Simulation summary

Formula & Symmetry & observed & Method & Remark & Result \\
\hline
Sr$_{2}$FeWO$_{6}$ & P2$_{1}$/c, monoclinic & ordered moment 3.86 μB (for Fe, 10 K, neutron powder diffraction) & r²SCAN+U & - & highest magnetic moment on any atom 3.45 μ_B; μ_0M_s 0.00 T; energy by which FM order is favored over the best competing order -8 meV per magnetic atom \\
CsNi$_{4}$Rh$_{4}$Zn$_{2}$As$_{4}$ & P4/mmm, tetragonal & - & r²SCAN+rVV10 & the magnetic order is undecided & highest magnetic moment on any atom 0.12 μ_B; μ_0M_s 0.02 T; absolute spin polarisation at the Fermi level 8 %; energy by which FM order is favored over the best competing order 1 meV per magnetic atom \\
Ca4DyO5 & P63/mmc & - & DFT (r2SCAN) & 4f moments left out & highest magnetic moment on any atom 0.22 μ_B; μ_0M_s 0.00 T; energy by which FM order is favored over the best competing order -25 meV per magnetic atom \\
triclinic CuWO$_{4}$ & P$\bar{1}$, triclinic & ordered moment 0.67 μB (for Cu) & DFT (r2SCAN) & - & highest magnetic moment on any atom 0.68 μ_B; μ_0M_s 0.00 T; energy by which FM order is favored over the best competing order -15 meV per magnetic atom \\
CaLa$_{3}$Mg$_{5}$ & P$\bar{6}$m2, hexagonal & - & DFT (r2SCAN) & - & highest magnetic moment on any atom 0.31 μ_B; μ_0M_s 0.00 T; absolute spin polarisation at the Fermi level 0.00 %; energy by which FM order is favored over the best competing order -13 meV per magnetic atom \\
Mg$_{17}$CoO$_{18}$ & P$\bar{3}$m1, trigonal & - & r²SCAN+U & the magnetic order is undecided & highest magnetic moment on any atom 2.62 μ_B; μ_0M_s 0.10 T; energy by which FM order is favored over the best competing order 0.0 meV per magnetic atom \\
Cu$_{5}$InO$_{4}$ & P$\bar{3}$m1, trigonal & - & DFT (r2SCAN) & the magnetic order is undecided & highest magnetic moment on any atom 0.56 μ_B; μ_0M_s 0.16 T; absolute spin polarisation at the Fermi level 88 %; energy by which FM order is favored over the best competing order 1 meV per magnetic atom \\
MgMn3N & Pm-3m & - & DFT (r2SCAN) & the magnetic order is undecided & highest magnetic moment on any atom 3.13 μ_B; μ_0M_s 0.00 T; absolute spin polarisation at the Fermi level 0.00 %; energy by which FM order is favored over the best competing order -2 meV per magnetic atom \\
Sc$_{2}$TiSi & I4/mmm, tetragonal & - & DFT (r2SCAN) & - & highest magnetic moment on any atom 1.10 μ_B; μ_0M_s 0.00 T; absolute spin polarisation at the Fermi level 0.00 %; energy by which FM order is favored over the best competing order -57 meV per magnetic atom \\
Ti$_{3}$CrC & C2, monoclinic & - & DFT (r2SCAN) & - & highest magnetic moment on any atom 2.56 μ_B; μ_0M_s 0.00 T; absolute spin polarisation at the Fermi level 0.00 % \\
MnIr$_{5}$ & C2/m, monoclinic & - & DFT (r2SCAN) & - & highest magnetic moment on any atom 3.47 μ_B; μ_0M_s 0.00 T; absolute spin polarisation at the Fermi level 0.00 %; energy by which FM order is favored over the best competing order -79 meV per magnetic atom \\
Th2MnIr2 & Immm & - & DFT (r2SCAN) & - & highest magnetic moment on any atom 3.73 μ_B; μ_0M_s 0.00 T; absolute spin polarisation at the Fermi level 0.00 %; energy by which FM order is favored over the best competing order -117 meV per magnetic atom \\
Ti5Mn8 & Cm & - & DFT (r2SCAN) & - & highest magnetic moment on any atom 3.38 μ_B; μ_0M_s 0.13 T; absolute spin polarisation at the Fermi level 1 % \\
Zr$_{2}$Co$_{2}$SnTe & Pmc2$_{1}$, orthorhombic & - & r²SCAN+rVV10 & the magnetic order is undecided & highest magnetic moment on any atom 1.03 μ_B; μ_0M_s 0.00 T; absolute spin polarisation at the Fermi level 0.00 %; energy by which FM order is favored over the best competing order -1 meV per magnetic atom \\
Sc$_{4}$Sb$_{3}$ & I$\bar{4}$3d, cubic & - & DFT (r2SCAN) & - & highest magnetic moment on any atom 0.48 μ_B; μ_0M_s 0.21 T; absolute spin polarisation at the Fermi level 32 %; energy by which FM order is favored over the best competing order 23 meV per magnetic atom \\
Cs$_{4}$FeO$_{3}$ & P$\bar{1}$, triclinic & - & r²SCAN+U & - & highest magnetic moment on any atom 3.23 μ_B; μ_0M_s 0.00 T; energy by which FM order is favored over the best competing order -2 meV per magnetic atom \\